Computed values

r²SCAN+rVV10 predicts that Ga2MgS3Se (P1) has a volume of 23 Å³/atom.
HSE predicts that strontium copper oxide (Sr2Cu2O5) (Pbam) (uniaxial strain ∥ [100]: +2.4%) has a volume of 12 Å³/atom.
LDA predicts that AuLaOS (Cmme) has a volume of 18 Å³/atom.
r²SCAN+rVV10 predicts that Rb2Sb2Te3S (P1) has a volume of 39 Å³/atom.
MACE-MPA-0 (machine-learned potential) predicts that TaRu (P4/mmm) (at 8 GPa) has a volume of 15 Å³/atom. In experiments on TaRu (P4/mmm) at ambient pressure, the volume is 15.37 Å³/atom (diffraction).
r²SCAN predicts that chromium silicide (Cr2Si) (Pnma) has a volume of 13 Å³/atom.
PET-OMat-S (machine-learned potential) gives AcSCl (F-43m) a volume of 29 Å³/atom.
r²SCAN predicts that copper gold germanide (CuAuGe) (Pnma) has a volume of 16 Å³/atom.
GGA-PBEsol gives LaPtAsO (P4/nmm) a volume of 18 Å³/atom.
r²SCAN gives a random substitutional alloy of IrAl0.75Mg2.25 (P6_3/mmc) a volume of 18 Å³/atom.
MACE-MPA-0 (machine-learned potential) predicts that δ-Al3Pd2 has a volume of 16 Å³/atom.
r²SCAN predicts that lanthanum manganese germanide (LaMnGe3) (P6_3/mmc) has a volume of 20 Å³/atom.